DFT results

According to DFT-r2SCAN, PdSn (space group Pnma) has a net magnetization of 0.00 μB/atom. According to DFT (LDA), a 2D form of SnGeS₄ (space group I4₁/a) (3-layer) has an energy of cleavage of 0.23 J/m². According to rigid-ion Morse (force field), SnGeO4 (space group I-4m2) (-4.5% biaxial strain in the (100) plane) has a volume per atom of 11.0 Å³/atom. At the DFT-PBE level, K₃SbO₄ (space group I4̄2m) shows a volume per atom of 22.8 Å³/atom. At the DFT-r2SCAN level, AcSbP (space group P4/nmm) shows a volume per atom of 29.4 Å³/atom. According to DFT-r2SCAN, Ni₂Ge (space group P6₃/mmc) has a net magnetization of 0.00 μB/atom. According to DFT-HSE06, K₂Se₂ (space group P6̄2m) has a theoretical band gap of 1.68 eV. At the DFT-PBEsol level, the Baᵢ⁰ defect in BaI₂ (space group P31m) (27-atom cell, Ba-rich growth conditions) (remark: doubtful: it includes the strain energy of another functional's geometry) shows a defect formation energy of 0.18 eV. According to PET-OMat, Reuss's bound at 300 K (on a structure that the potential relaxed and DFT didn't), Dy₂Si₂As (space group P6₃/mmc) has a Reuss bulk modulus at 300 K from a machine-learning interatomic potential of 83 GPa. According to r2SCAN+U+V (U and V by linear response), TiFeO₃ (space group P1̄) (element: Fe) has a maximum atomic moment m_max within r²SCAN+U+V of 3.46 μ_B. According to DFT-r2SCAN, GaIn₂N₃ (space group I4/mmm) has a reciprocal of the direction-averaged inverse hole effective mass of 0.875 m_e. According to DFT-r2SCAN, NiAs-type PdTe has an electrical resistivity at 300 K of 27.5 micro-ohm cm. When it is measured, the resistivity is 61.7 μΩ cm (NiAs-type hexagonal, single crystal, 300 K, four-probe resistivity).